Calculated properties

Task: estimate the r2SCAN result for Hf4Sb3 [No. 220].
Answer: shear modulus 62.0 GPa, Young's modulus 158 GPa, Poisson ratio 0.27, density 11.5 g/cm³, hydrostatic bulk modulus 115 GPa and universal anisotropy index 0.32

Q: What does r2SCAN give for NbFeRh2 [No. 123]?
A: The magnetic moment is 0.67 μB/atom.

Q: What does HSE06 give for Ba2CuTeO6 [No. 139]?
A: The electronic permittivity is 4.20, the refractive index is 2.05, the birefringence is 0.104, the reflectance below the gap is 0.119 and the electronic polarisability is 16.8 Å³ per formula unit.

Q: What does r2SCAN+U give for YFeTeO6 [P-31c] (at 600 K)?
A: The lattice thermal conductivity (a) is 5.0 W/(m K), the lattice thermal conductivity (b) is 5.0 W/(m K) and the lattice thermal conductivity (c) is 4.1 W/(m K).

Q: What does r2SCAN give for HfZr2TiO8 [No. 6] (remark: without LO-TO splitting)?
A: The highest zone-center phonon is 972 cm-1.

Q: What does r2SCAN with HSE06 band edges give for the point defect Li(Mg) in MgSiO3 [No. 61] (on the 8c site with fractional coordinates (0.14, 0.12, 0.51)) (remark: further charges may be stable)?
A: The transition level above valence band (0/-1) is 2.06 eV and the transition level below conduction band (0/-1) is 4.71 eV.

When ZnS (P63mc) is measured, the density is 4.09 g/cm³ (wurtzite 2H, X-ray density). When ZnS (phase not stated) is measured, the cohesive energy is 615.51 kJ/mol (standard enthalpy of atomisation at 298 K).
Q: What does r2SCAN give for wurtzite ZnS?
A: The energy above hull is 0.0 meV/atom, the cohesive energy is 3.19 eV/atom and the density is 4.13 g/cm³.

Task: estimate the r2SCAN result for TmAu3 [No. 59].
Answer: states at the Fermi level per eV per atom of its element (Tm 5d) 0.54 and states at the Fermi level per eV per atom of its element (Au 5d) 0.057

Q: What does r2SCAN give for CaAlO(BO3) [Ccc2]?
A: The magnetic moment is 0.00 μB/atom.

Task: estimate the r2SCAN result for Pt on amorphous HfO2 (remark: a learned potential made the glass; this method failed a lab check: effective work function on HfO₂).
Answer: effective work function 5.09 eV

Q: What does HSE06 give for KAlH4 [No. 88]?
A: The calculated band gap is 5.85 eV.

Q: What does PET-OMat-S (machine-learned potential) give for the point defect Fe(Ni) (site 2 of 2) in TiNi6Zn [No. 123] (1 out of 24)?
A: The substitution energy is 0.41 eV.

Task: estimate the r2SCAN+rVV10 result for Ga2Sn2Se5 [No. 33].
Answer: formation energy -0.60 eV/atom

Task: estimate the r2SCAN result for Sr2GeO4 [P21/c].
Answer: volume 15.0 Å³/atom

Task: estimate the r2SCAN result for SrPtAl3 [No. 62].
Answer: states at the Fermi level per eV per atom of its element (Sr 4d) 0.37, states at the Fermi level per eV per atom of its element (Pt 5d) 0.15 and states at the Fermi level per eV per atom of its element (Al 3p) 0.29

Task: estimate the r2SCAN result for Sc4RhCu2Zn [No. 166].
Answer: field gradient Vzz (Rh) 0.79 ×10²¹ V/m², field gradient's asymmetry (Rh) 0.00, field gradient Vzz (Cu) -0.05 ×10²¹ V/m², field gradient's asymmetry (Cu) 0.00, quadrupole coupling size (Cu) 0.250 MHz and highest NQR line (Cu) 0.125 MHz

Task: estimate the r2SCAN+rVV10 result for Pca21 ZrO2(100) on Fm-3m ZrN(100) (remark: carriers leaked into the film; this method missed its lab check).
Answer: electronic permittivity of the film along the normal 4.92

Task: estimate the r2SCAN result for ErCuGe [No. 186].
Answer: resistivity times mean free path along worst axis 134 ×10⁻¹⁶ Ω m²

Q: What does r2SCAN+rVV10 give for BaAl2S4 [No. 66]?
A: The energy above hull is 0.0 meV/atom, the cohesive energy is 4.88 eV/atom and the density is 3.00 g/cm³.

Task: estimate the r2SCAN+rVV10 result for SbS2 [No. 4].
Answer: formation energy -0.24 eV/atom

Task: estimate the r2SCAN result for CoPt4Cu2 [No. 65].
Answer: resistivity times mean free path along worst axis 18.9 ×10⁻¹⁶ Ω m² and spin polarisation of current 19 %

In experiments on GaSe (P-6m2), the surface ionisation energy is 5.4 eV (ultraviolet photoemission in ultrahigh vacuum).
Q: What does r2SCAN+rVV10 give for the (0001) face of beta-GaSe [No. 194]?
A: The surface ionization energy is 5.70 eV.

Q: What does r2SCAN give for Co3ZnGa3 [No. 230]?
A: The density is 8.35 g/cm³, the energy above competing phases is 49 meV/atom, the cohesive energy is 3.57 eV/atom and the states at Fermi level is 0.59 per eV per atom.

Task: estimate the EV93 result for BaInVF6 [No. 156] (parallel spins).
Answer: calculated band gap 0.63 eV